1. rock-salt sodium chloride: AM05 computed band gap 5.09 eV [lab value: band gap 8.5 eV]
2. intermetallic Mo$_2$Pd$_3$Au$_3$ in Pmmn: SOGGA11 computed band gap 0.00 eV
3. Rb3TlPu2Se6 in C2/m: HSE computed band gap 0.59 eV
4. SO$_2$ (sulfur dioxide) in P2$_1$: LAK computed band gap 3.16 eV
5. La$_{0.5}$Y$_{0.5}$CoO$_3$ in Pnma, random mixed crystal: HSE computed band gap 2.76 eV
6. Si3C in R3m, at 7.5 GPa: r²SCAN computed band gap 0.00 eV
7. Cd7In3O2 in Cmmm: r²SCAN computed band gap 0.00 eV
8. Rb$_2$Nb$_3$W$_3$O$_{14}$F$_4$ in Pmm2: optB86b-vdW computed band gap 0.00 eV
9. zirconium iron aluminum silicide (Zr$_3$FeAl$_3$Si$_2$) in P$\bar{6}$2m, (10$\bar{1}$0) surface, 11.4 Å film: r²SCAN computed band gap 0.00 eV
10. C$_2$ZnN$_2$Se$_2$ in P2$_1$/c: HSE06+D3(BJ) computed band gap 3.65 eV
11. AgZrNO in P4/mmm, at 10 GPa: HSE computed band gap 0.00 eV
12. Sr2CaO3 in P-3m1: an optimally tuned hybrid with spin-orbit coupling computed band gap 5.81 eV
13. Ba3Zn8Ga3 in C2/m: r²SCAN computed band gap 0.00 eV
14. SbN$_9$ in R$\bar{3}$, at 2 GPa: ωB97X computed band gap 7.81 eV
15. cesium cadmium tin fluoride (Cs$_2$CdSnF$_6$) in P4/mmm: HSE computed band gap 1.95 eV
16. GdAuOSe in Cmme: HSE computed band gap 1.36 eV
17. Sn$_2$GeSi in R$\bar{3}$m: r²SCAN computed band gap 0.00 eV
18. francium sodium lead fluoride (FrNaPbF$_6$) in P312: HSE computed band gap 5.55 eV
19. T′-lanthanum cuprate, -2.25% biaxial strain in the (100) plane: HSE computed band gap 0.00 eV
20. Mo$_2$SSe$_2$Te in Pm, +2% biaxial strain in the (001) plane, other dimensions held: HSE06+D3 computed band gap 1.19 eV
21. CuGa$_{0.75}$Al$_{0.25}$Se$_2$ in I$\bar{4}$2d, random mixed crystal: HSE computed band gap 1.54 eV
22. SrAl4O7 in C2/c, +2% biaxial strain in the (001) plane: CAM-B3LYP computed band gap 8.59 eV [lab value: SrAl4O7 (C2/c): optical gap 5.11 eV (powder, doped with 15% Dy3+, combustion synthesis, UV absorption)]
23. manganese iron indium oxide (MnFe$_6$In$_5$O$_{18}$) in Pnnm: r²SCAN+U+rVV10 computed band gap 1.39 eV
24. thallium mercury telluride (Tl$_2$Hg$_3$Te$_4$) in C2/c: HSE06 with spin-orbit coupling computed band gap 1.12 eV [lab value: optical gap 0.9 eV (at an unstated temperature)]
25. C$_4$Cl$_3$CoO$_4$Pb in R3: r²SCAN+D3(BJ) computed band gap 2.13 eV
26. Cs$_2$KNaOI$_2$ in Immm: GGA-PBEsol computed band gap 1.63 eV
27. CrS$_2$ (chromium disulfide) in Fmm2, on the lattice of VS2: HSE06+D3(BJ) computed band gap 0.43 eV
28. Gd$_{0.5}$Y$_{1.5}$O$_3$ in Ia$\bar{3}$, random mixed crystal: HSE computed band gap 5.50 eV
29. C$_8$H$_{24}$Cl$_4$N$_2$Pb in Cmc2$_1$: HSE computed band gap 4.03 eV
30. lanthanum cobalt germanide (La$_3$CoGe$_3$) in C2/m: HSE computed band gap 0.00 eV
31. NbCo4Au in F-43m: HSE computed band gap 0.00 eV
32. FeZrSbO6 in P312: HSE computed band gap 3.58 eV